DFT results

1. ScInN<sub>2</sub> (R-3m): DFT-PBE minimum optical phonon frequency ω<sub>min</sub> at the Γ point (imaginary modes negative) 122.9 1/cm
2. SbAs (R3m): DFT (LDA) (remark: doubtful: the cell and its end members may not have kept one structure) ΔE<sub>mix</sub> vs. R-3m Sb and R-3m As -11.93 meV atom⁻¹
3. Pb2SnS2Se (P-3m1): rev-vdW-DF2 C<sub>44</sub> 43.68 GPa, ν<sub>VRH</sub> 0.257, polycrystalline longitudinal sound velocity 3.647 km s⁻¹, transverse wave speed c<sub>T</sub> in a polycrystalline solid 2.085 km s⁻¹, elastic-constant Debye temperature T<sub>D</sub> 227.9 K
4. SnO2 (I-42d): DFT-PBEsol density ρ 3.796 g/cm3, nearest-neighbor distance averaged over all atoms 1.955 angstrom, length of lattice vector a 5.791 angstrom, lattice constant c 7.862 angstrom, mean distance d<sub>avg</sub> of the 4 nearest atoms from the Sn site 1.955 angstrom [experiment: SnO2 (cassiterite, P42/mnm): density 6.99 g/cm³ (gem-quality mineral)]
5. Sn<sub>2</sub>SSe (R-3m), biaxial ε<sub>∥</sub> = -1%, (11-20) plane: PET-OMat-S (machine-learned potential) (remark: without LO-TO splitting) maximum zone-center phonon frequency (no LO-TO splitting) 173 1/cm
6. Sr<sub>2</sub>CuO<sub>2</sub>F<sub>2</sub> (Cmce): DFT-r2SCAN density ρ 5.17 g/cm3, ΔE vs. competing phases 51 meV atom⁻¹, E<sub>coh</sub> 5.01 eV/atom
7. CsAuOF<sub>2</sub> (P2<sub>1</sub>/m): DFT-HSE06 V/N 24 Å3/atom
8. Ti<sub>3</sub>SiC<sub>2</sub> (P6<sub>3</sub>/mmc): DFT-r2SCAN hyperbolic window width ΔE 0.00 eV, C* 2, CIE L* 77, a* 0.00, b* 2, lowest plasma energy ħω_p over all polarisations 4.02 eV
9. KIr<sub>2</sub>P<sub>2</sub> (I4/mmm): DFT-r2SCAN ħω_p (minimum over directions) 1.32 eV, ħω_p (largest principal component) 4.23 eV, root-mean-square Fermi speed ⟨v_F²⟩^(1/2) 6.65 10⁵ m/s, ρλ figure of merit 26.3 10⁻¹⁶ Ω m², resistivity–mean free path product along the most favorable axis 18.4 10⁻¹⁶ Ω m², ρ<sub>0λ</sub> along the worst transport axis 184.1 10⁻¹⁶ Ω m²
10. TlAcSe<sub>2</sub> (R-3m): DFT-r2SCAN high-frequency relative permittivity 6.44, lowest zone-center optical phonon frequency 36 1/cm, highest phonon frequency 171 1/cm
11. PbI<sub>2</sub> (Cmmm): DFT-PBE theoretical energy gap 1.2 eV [experiment: PbI2 (P-3m1): band gap 2.3 eV]
12. WTaNb2C4 (P4/mmm): MACE-MPA-0 (machine-learned potential) E<sub>f</sub> -0.4 eV/atom
13. Fe<sub>3</sub>Al (Fm-3m): DFT-r2SCAN E<sub>f</sub> -0.1 eV/atom [experiment: formation enthalpy -78 kJ/mol (assessed experimental data)]
14. Li<sub>4</sub>SnSb<sub>3</sub> (P4/mmm): r2SCAN+rVV10 lowest plasma energy ħω_p over all polarisations 5.27 eV
15. CaRhAs (Pnma): DFT-r2SCAN volume-normalized absorption cross-section of a small spherical particle in water, averaged over λ = 700–1350 nm 8.9 μm² per μm³, volume-normalized absorption cross-section of a small spherical particle in water, averaged over λ = 400–700 nm 18.7 μm² per μm³
16. LiHg3 (P63/mmc), (0001) surface, 4.7 Å film: optB86b-vdW DOS within ~0.2 eV of E<sub>F</sub> 0.421 states/eV per atom
17. VI<sub>2</sub> (Pnma), transition: Curie: r2SCAN+rVV10 fit to orders Weiss constant from a fit to ordered spin states 79 K, magnon bandwidth W from a fit to the energies of magnetic configurations 21 meV, spin-wave stiffness D from energy mapping 44 meV Å² [experiment: VI2 (CdI2 type, P-3m1): Curie-Weiss temperature -143 K (from high-temperature susceptibility, magnetic susceptibility)]
18. Mg<sub>2</sub>PdZn (P4/mmm): DFT-PBEsol length of lattice vector a 3.178 angstrom, lattice constant c 6.468 angstrom, density ρ 5.601 g/cm3, nearest-neighbor distance averaged over all atoms 2.744 angstrom, closest atom–atom distance 2.718 angstrom
19. Hf2CP (R3m): AM05 DOS within ~0.2 eV of E<sub>F</sub> 0.487 states/eV per atom, average Fermi velocity 3.950 10⁵ m/s
20. Li<sub>3</sub>Pd<sub>4</sub>Pb (P4/mmm): DFT-r2SCAN minimum over directions of the r2SCAN phonon-limited resistivity ρ at 300 K 6.00 micro-ohm cm, resistivity anisotropy ρ<sub>max</sub>/ρ<sub>min</sub> (r2SCAN) 1.76, r2SCAN electron-phonon resistivity at 77 K in the Ziman approximation 1.63 micro-ohm cm, phonon-limited temperature coefficient of resistivity α (r2SCAN, 300 K) 0.36 % per K, Drude scattering time τ at 300 K 17.1 fs, unscreened plasma frequency ω<sub>p</sub> from the r²SCAN functional 5.83 eV
21. WSeBr4 (P-1): r2SCAN+rVV10 magnetization M 0.0 Bohr magnetons per atom
22. SrSnP<sub>2</sub>Se<sub>6</sub> (P2<sub>1</sub>): DFT-r2SCAN density ρ 4.53 g/cm3, ΔE vs. competing phases 11 meV atom⁻¹, E<sub>coh</sub> 3.41 eV/atom
23. AuAlSe<sub>2</sub> (Ibam): DFT-r2SCAN V/N 25 Å3/atom
24. α-quartz SiO<sub>2</sub>, uniaxially strained by +3.6% along [0001]: DFT-PBEsol length of lattice vector a 4.953 angstrom, lattice constant c 5.650 angstrom, density ρ 2.494 g/cm3, nearest-neighbor distance averaged over all atoms 1.622 angstrom, shortest Si–neighbor distance in the first coordination shell 1.622 angstrom, longest Si bond length in the first coordination shell 1.625 angstrom [experiment: unstrained SiO2 (low quartz (trigonal), P3121): a = 4.91, c = 5.4 Å (low-temperature form, called beta in source); unstrained SiO2 (quartz, P3121): density 2.66 g/cm³ (specific gravity)]
25. Cd<sub>7</sub>Sb<sub>2</sub> (R-3m): r2SCAN+rVV10, from the optical spectrum Drude plasma frequency 5.93 eV
26. YPtSn (P-62m): DFT-PBE density ρ 10.13 g/cm3, ΔE vs. competing phases -159 meV atom⁻¹, E<sub>coh</sub> 5.39 eV/atom, DOS at E<sub>F</sub> 0.34 per eV per atom
27. PtHg<sub>2</sub> (P4/mmm): PET-OMAD-S (machine-learned potential) VRH shear modulus G 29.04 GPa, E<sub>Hill</sub> 79.43 GPa, C<sub>11</sub> 155.4 GPa, C<sub>12</sub> 39.13 GPa, C<sub>13</sub> 87.88 GPa, C<sub>33</sub> 191.8 GPa
28. α-quartz GeO<sub>2</sub>: r2SCAN+rVV10 theoretical energy gap 4.2 eV [experiment: band gap 6.6 eV (hexagonal, quartz type)]
29. KNaO (P4/nmm): DFT-r2SCAN density ρ 2.68 g/cm3, ΔE vs. competing phases 2 meV atom⁻¹
30. LiGaSeS (P2/c), 2 + 2 superlattice: DFT-HSE06 theoretical energy gap 1.8 eV
31. δ-TiN: DFT-PBE DOS within ~0.2 eV of E<sub>F</sub> 0.408 states/eV per atom, average Fermi velocity 7.231 10⁵ m/s, intraband plasma frequency ω<sub>p</sub> (isotropic average) 7.878 eV, bulk resistivity × MFP, directional mean 5.957 10⁻¹⁶ Ω m² [experiment: plasma energy 7 eV]
32. U2N2S (P-3m1): DFT-r2SCAN magnetization M 0.0 Bohr magnetons per atom